Calculated properties

Within r²SCAN+SOC, ZrPd₂Zn in #139 is found to have a calculated band gap of 0.0 eV.

Within DFT (r2SCAN), ScHf5N6 in C2/m is found to have a volume of 12 Å³/atom.

A random alloy of Ta2V0.25Fe0.75O6 in P42/mnm was studied in r²SCAN+U, where its mixing energy equals 0.0 meV/atom, its interaction parameter equals 0.001 eV per shared site, its density equals 8.13 g/cm³ and its volume above Vegard's law equals 0.0 %.

CmOBr in P4/nmm was studied in r²SCAN+rVV10, where its electron mass (in the ab plane) equals 1.3 m_e and its electron mass (along c) equals 21 m_e.

CsAgPtF6 in P312 was studied in DFT (r2SCAN), where its energy above hull equals 27 meV/atom, its cohesive energy equals 3.51 eV/atom, its density equals 4.78 g/cm³ and its formation energy with spin-orbit coupling equals -1.915 eV/atom.

Within SevenNet-l3i5 (machine-learned potential), SrLa₂TiO₆ in #148 (remark: without LO-TO splitting) is found to have a highest zone-center phonon frequency of 634 cm-1.

Within spin-polarised G0W0@r²SCAN (with PBEsol+U's spin-orbit coupling added), LaMnSbO₆ in #149 (start: r²SCAN) is found to have a band gap by G0W0 from r2SCAN with spin-orbit coupling of 4.46 eV, a splitting of the conduction edge between the spins by G0W0 from r2SCAN with spin-orbit coupling of 0.00 eV and a margin from the conduction edge up to the lowest empty d level by G0W0 from r2SCAN with spin-orbit coupling of 0.00 eV.

Within r²SCAN + spin-orbit coupling, hole transport in Mg₂SnSiAs₄ in #82 is found to have a Seebeck coefficient at 900 K (doping 1e+18 per cm³) of 714 μV/K, a Seebeck coefficient at 900 K (doping 1e+19 per cm³) of 517 μV/K, a Seebeck coefficient at 900 K (doping 1e+20 per cm³) of 323 μV/K and a Seebeck coefficient at 900 K (doping 1e+21 per cm³) of 152 μV/K.

Within r²SCAN+rVV10, Ag2InAlTe4 in I-4 is found to have a mean electron effective mass of 0.12 m_e.

Within hybrid DFT (HSE06), Sr-site Tm (TmSr) in celestine (strontium sulfate) (remark: 4f levels left out) is found to have a transition level above valence band (+1/-1) of 5.15 eV, a transition level below conduction band (+1/-1) of 2.94 eV, a transition level above valence band (-1/-3) of 6.20 eV and a transition level below conduction band (-1/-3) of 1.89 eV.

Ti₃NbGe₂C₂ in #156 was studied in DFT (r2SCAN), where its electrons per atom (filled shells, Ti 3d) equals 2.8, its band centre from the Fermi level (filled shells, Ti 3d) equals -2.76 eV, its electrons per atom (filled shells, Nb 4d) equals 4.1, its band centre from the Fermi level (filled shells, Nb 4d) equals -3.46 eV, its electrons per atom (filled shells, Ge 4s) equals 1.5 and its band centre from the Fermi level (filled shells, Ge 4s) equals -8.90 eV.

Y₂SiB₃ in #69 was studied in DFT (r2SCAN), where its plasma frequency equals 4.55 eV, its rms Fermi velocity equals 6.71 ×10⁵ m/s, its resistivity times mean free path equals 16.4 ×10⁻¹⁶ Ω m², its lowest plasma frequency equals 4.11 eV, its highest plasma frequency equals 4.81 eV and its resistivity times mean free path along best axis equals 14.7 ×10⁻¹⁶ Ω m².

Within GW (G0W0@r²SCAN), Ca3VN3 in Cmcm is found to have a calculated band gap of 1.7 eV.

Within DFT (r2SCAN), MgZrNi₂ in #225 is found to have a formation energy of -0.3 eV/atom.

Within HSE06 + spin-orbit coupling, hole transport in NaGaH₃BP₂O₁₀ in #15 (remark: The holes are so heavy that they may hop rather than move in bands, which the calculation assumes) is found to have a Seebeck coefficient at 600 K (doping 1e+18 per cm³) of 850 μV/K, a Seebeck coefficient at 600 K (doping 1e+19 per cm³) of 652 μV/K, a Seebeck coefficient at 600 K (doping 1e+20 per cm³) of 454 μV/K and a Seebeck coefficient at 600 K (doping 1e+21 per cm³) of 257 μV/K.

Within Boltzmann equation in r²SCAN, V2OF5 in P1 is found to have a share of the lattice thermal conductivity that is tunnelling between modes at 300 K by the Boltzmann equation in r2SCAN of 6.41 % and a mean width of the phonons, as a share of their frequency, at 300 K by the Boltzmann equation in r2SCAN of 2.22 %.

Within PBEsol+SOC, UNi₄Al in #216 is found to have a density of states within about 0.2 eV of the Fermi level of 1.349 states/eV per atom.

Ca3Sc7Pt9 in R3m was studied in DFT (r2SCAN), where its density equals 9.83 g/cm³, its energy above competing phases equals 22 meV/atom, its cohesive energy equals 5.69 eV/atom and its states at Fermi level equals 0.47 per eV per atom.

Within DFT (r2SCAN), K₃NaMo₂O₈ in #15 is found to have a volume of 17 Å³/atom. In experiments on K3NaMo2O8 (C2/c), the volume is 17.14 Å³/atom (290 K, diffraction).

Within r²SCAN+rVV10, KPu₄Br₈ in #166 is found to have a calculated band gap of 0.1 eV.

NiScInTe3 in Cmcm was studied in r²SCAN+rVV10, where its mean Bader charge (Ni) equals 0.02 e, its mean Bader charge (Sc) equals 1.62 e, its mean Bader charge (In) equals 0.67 e and its mean Bader charge (Te) equals -0.77 e.

Within r²SCAN+rVV10 with HSE06 band edges, anticotunnite Cs₂S(100)/TiO₂(112) (I4₁/amd) is found to have a valence offset (film less substrate) of 3.02 eV and a conduction offset (film less substrate) of 2.65 eV.

Within DFT (r2SCAN), Hf₂SnP in #194 is found to have a mean Bader charge (Hf) of 1.53 e, a mean Bader charge (Sn) of -1.08 e and a mean Bader charge (P) of -1.97 e.

Within r²SCAN+U, La4Co3O10 in Fmm2 is found to have a volume of 12 Å³/atom.

Hole transport in TlNdS₂ in #166 was studied in r²SCAN + spin-orbit coupling, where its Seebeck coefficient at 300 K (doping 1e+18 per cm³) equals 365 μV/K, its Seebeck coefficient at 300 K (doping 1e+19 per cm³) equals 179 μV/K and its Seebeck coefficient at 300 K (doping 1e+20 per cm³) equals 55 μV/K.

CaAgGe in #194 was studied in BEEF-vdW, where its formation energy equals -0.4 eV/atom.

Mg₃Ir₄Sn in #47 was studied in DFT (r2SCAN), where its electrons per atom (filled shells, Ir 5d) equals 8.5, its band centre from the Fermi level (filled shells, Ir 5d) equals -2.31 eV, its electrons per atom (filled shells, Sn 5s) equals 1.3, its band centre from the Fermi level (filled shells, Sn 5s) equals -8.92 eV, its electrons per atom (filled shells, Sn 5p) equals 2.8 and its band centre from the Fermi level (filled shells, Sn 5p) equals -4.71 eV.

Within r²SCAN + spin-orbit coupling, palladium sulfite in #11 (remark: The undoped crystal's own electrons and holes change the coefficient by 10 μV/K or more up to 10¹⁹ per cm³ at 900 K, and the second set's often at heavier doping and lower temperature too. Those values hang on the gap, and on giving electrons and holes the same relaxation time. r2SCAN usually makes a gap too narrow. HSE06 gives these bands a gap of 2.38 eV) is found to have a undoped Seebeck coefficient (600 K) of -614 μV/K and a undoped Seebeck coefficient (900 K) of -474 μV/K.

Ti₄PdCu in #65 was studied in DFT (r2SCAN), where its shear modulus equals 53.5 GPa, its Young's modulus equals 143 GPa, its Poisson ratio equals 0.33, its density equals 6.39 g/cm³, its hydrostatic bulk modulus equals 142 GPa and its universal anisotropy index equals 1.9.

Cs4CuBr3 in Cmmm was studied in DFT (r2SCAN), where its mean electron effective mass equals 0.64 m_e.

Within r²SCAN+rVV10 shifted to the HSE06 gap, C12H12O4 in C2/m is found to have a refractive index at long wavelengths of 1.64, an electronic permittivity of 2.69, a refractive index at 589 nm of 1.66, a birefringence at long wavelengths of 0.118, a birefringence at 589 nm of 0.126 and a Abbe number of 58.

SrCa₂RhIn in #123 was studied in DFT (r2SCAN), where its mean Bader charge (Sr) equals 1.05 e, its mean Bader charge (Ca) equals 1.16 e, its mean Bader charge (Rh) equals -2.13 e and its mean Bader charge (In) equals -0.98 e.